Formula; Space group; System; Theory; Remark; Result; experimental value
Li2BaMnV2O8; P-3, no. 147; 600 K; r²SCAN+U; -; "lattice thermal conductivity 1.8 W/(m K); isotopically pure lattice thermal conductivity 1.8 W/(m K); lattice thermal conductivity in 100 nm grains 1.6 W/(m K); lattice thermal diffusivity 0.59 mm²/s; isochoric heat capacity 3.04 MJ/(m³ K); heat capacity weighted anharmonic linewidth percent of frequency 5.6"; -
C3H5CdCl3N2; C2/c, no. 15; -; r²SCAN+rVV10; -; distance to the next valence band 0.00 eV; -
Li4CoPtO6; C2; -; hybrid DFT (HSE06); -; sizes of the largest moments within atomic spheres (Co) 1.08 μB; -
PbSe0.756S0.244; Fm-3m, no. 225; configurationally random alloy; r²SCAN+rVV10; -; volume 28 Å³/atom; -
LaAlBr6; Fm-3m; -; AM05; -; bulk modulus 32 GPa; -
PtSn2; Pnnm, no. 58; -; DFT (LDA); -; volume 22 Å³/atom; PtSn2 (Fm-3m): volume 22.25 Å³/atom (diffraction)
Al5O3N3; Pmm2; -; DFT (r2SCAN); -; net magnetic moment 0.0 μB/atom; -
Rb5SiO4(OH); C2/m; -; DFT (r2SCAN); -; calculated least direct gap 3.41 eV; -
La2Rh2Ge; C2/c, no. 15; -; DFT (r2SCAN); -; bulk modulus 94 GPa; -
Ti4In2BN; P-3m1, no. 164; -; DFT (r2SCAN); -; "field gradient Vzz (In) -24.1 ×10²¹ V/m²; field gradient's asymmetry (In) 0.00; quadrupole coupling size (In) 450 MHz; highest NQR line (In) 75.0 MHz; field gradient Vzz (B) 0.13 ×10²¹ V/m²; field gradient's asymmetry (B) 0.00"; -
HfFe4Ge2; P4_2/mnm, no. 136; -; DFT (r2SCAN); -; states at Fermi level with spin-orbit coupling 0.60 per eV per atom; -
P63/mmc InGaO3(0001) on Pnma LaYO3(110); -; -; r²SCAN+rVV10 with HSE06 band edges; -; "valence offset (film less substrate) -1.09 eV; conduction offset (film less substrate) -4.15 eV"; -
ScPtIn; P-62m, no. 189; -; DFT (r2SCAN); -; mean interband ε2 from 800 to 2500 nm 22; -
Ti2FeRh9; P4/mmm, no. 123; -; DFT (r2SCAN); -; "mean Bader charge (Ti) 1.57 e; mean Bader charge (Fe) 0.76 e; mean Bader charge (Rh) -0.43 e"; -
La2Pd4As3P; P-4m2, no. 115; neutral palladium vacancy (site 2 of 3), 40-atom supercell, referenced to the pure elements; hybrid DFT (HSE06); doubtful: it includes the strain energy of another functional's geometry; formation energy 1.6 eV; -
Rb2Cu2TiS4; P42/mcm; -; BLYP; -; volume 25 Å³/atom; volume 22.95 Å³/atom (153 K, diffraction)
AlGaAs2(110) contacted by MoAl5; -; -; r²SCAN with HSE06 band edges; this method failed its lab check; "electron barrier 0.78 eV; hole barrier 0.96 eV"; -
Pt4Au; I4/m; -; DFT-PBEsol; -; lowest optical phonon at the zone centre (negative if imaginary) 96.66 cm⁻¹; -
K2MnCl4F2; C2/m, no. 12; -; r²SCAN+U; -; volume 23 Å³/atom; -
ZnInGa6; Pmm2, no. 25; -; DFT (r2SCAN); -; "absorption of a small sphere in water (400 to 700 nm) 5.6 μm²/μm³; absorption of a small sphere in water (700 to 1350 nm) 5.5 μm²/μm³"; -
zinc blende CdS; F-43m, no. 216; under uniaxial strain of -2% in the [001] direction; vdW-DF-cx; -; volume 25 Å³/atom; unstrained CdS (F-43m): volume 24.81 Å³/atom (diffraction)
CrSbS4; C2/m, no. 12; -; r²SCAN+rVV10; without LO-TO splitting; highest zone-center phonon frequency 377 cm-1; -
Pd3AuSb8; R-3, no. 148; -; DFT (r2SCAN); -; states at the Fermi level 0.29 per eV per atom; -
GaNb4Te8; R3m, no. 160; -; r²SCAN+rVV10; -; "elastic constant (C11) 103 GPa; elastic constant (C12) 46.4 GPa; elastic constant (C13) 36.4 GPa; elastic constant (C33) 112 GPa; elastic constant (C44) 26.0 GPa; elastic constant (C14) -5.5 GPa"; -